Calculated properties

1. molybdenum mononitride (space group P6<sub>3</sub>/mmc), (11-20)-plane biaxial strain: +1.2%: DFT (PBEsol) volume 10.0 Å³/atom; vs experiment: unstrained MoN (P63mc): volume 10.01 Å³/atom (diffraction)